Calculated properties

Within HSE, Fr6 S1 Te2 (space group P6̄2m, hexagonal) is found to have a theoretical direct band gap of 1.88 eV. K1 Mn1 Rb1 S1 Se2 (space group C2/m, monoclinic) was studied in r2SCAN+rVV10, where its theoretical direct band gap equals 0.40 eV. C₄₄H₃₂ (space group P1̄, triclinic) was studied in HSE, where its theoretical direct band gap equals 1.50 eV and its theoretical SOC-corrected band gap equals 1.48 eV. Within HSE, F1 Li1 Mg1 O4 Ta2 (space group P6̄c2, hexagonal) is found to have a theoretical direct band gap of 2.76 eV. Cu1 F1 Sr1 Te1 (space group P4/nmm, tetragonal) was studied in HSE, where its theoretical direct band gap equals 2.52 eV. Al1 In1 P2 (space group I4̄2d, tetragonal) was studied in r2SCAN+D4, where its theoretical direct band gap equals 1.98 eV. When Al0.5In0.5P (alloy, F-43m) is measured, the smallest direct gap is 2.61 eV (film, 6e+17 carriers per cm³, p-type cladding layer in laser structure, photoreflectance). RbC6HO4Cl2·2H2O (space group P21/c) was studied in HSE, where its theoretical direct band gap equals 2.01 eV and its theoretical SOC-corrected band gap equals 2.01 eV. Within HSE, Br6 Ca1 Cs1 Dy1 (space group P3̄1c, trigonal) (remark: 4f levels left out) is found to have a theoretical direct band gap of 6.00 eV. YBi3Ti3O12 (space group Pc) was studied in r²SCAN, where its theoretical direct band gap equals 2.93 eV and its theoretical SOC-corrected band gap equals 2.86 eV. Within LC-ωPBE, Cl1 O1 V1 (space group Pmmn, orthorhombic) (r2SCAN+U+rVV10 relaxed structure) is found to have a theoretical direct band gap of 8.98 eV. Experimentally, it has a band gap of 2.0 eV (orthorhombic layered oxyhalide (FeOCl type), optical absorption). Within HSE, Tl2MnCl6 (space group Fm-3m) is found to have a theoretical direct band gap of 1.54 eV and a theoretical SOC-corrected band gap of 1.53 eV. Au2 Ba1 Ge1 Se4 (space group I222, orthorhombic) was studied in HSE, where its theoretical direct band gap equals 1.04 eV. Cs3Rb2KI6 (space group C2/m) was studied in HSE, where its theoretical direct band gap equals 4.93 eV, its theoretical SOC-corrected band gap equals 4.60 eV and its theoretical smallest direct gap including spin–orbit coupling (SOC) equals 4.60 eV. Tl3V5O14 (space group P31m) was studied in r²SCAN, where its theoretical direct band gap equals 2.11 eV and its theoretical SOC-corrected band gap equals 2.07 eV. Within HSE, Ba2MoO5 (space group P1) is found to have a theoretical direct band gap of 3.73 eV and a theoretical SOC-corrected band gap of 3.58 eV. Ba3 Nb2 O9 Sn1 (space group P3̄m1, trigonal) was studied in HSE, where its theoretical direct band gap equals 2.06 eV, its theoretical SOC-corrected band gap equals 2.04 eV and its theoretical smallest direct gap including spin–orbit coupling (SOC) equals 2.04 eV.